Computed values

Calculations on RbNdS2 (space group R-3m) with r2SCANh yield a cell volume per atom of 29.5 Å3/atom. Measurements on RbNdS2 (R-3m) find a volume of 29.06 Å³/atom (293 K, diffraction).
Calculations on CdHgO2 (space group P4/mmm) with r2SCAN yield a cell volume per atom of 13.7 Å3/atom. Experiment gives CdHgO2 (C2/m) a volume of 15.04 Å³/atom (diffraction).
Calculations on Zn3GeF8 (space group Cm) with r2SCAN yield a cell volume per atom of 15.3 Å3/atom.
Calculations on Au2GaAl2 (space group Cmc21) with r2SCAN yield a cell volume per atom of 17.9 Å3/atom.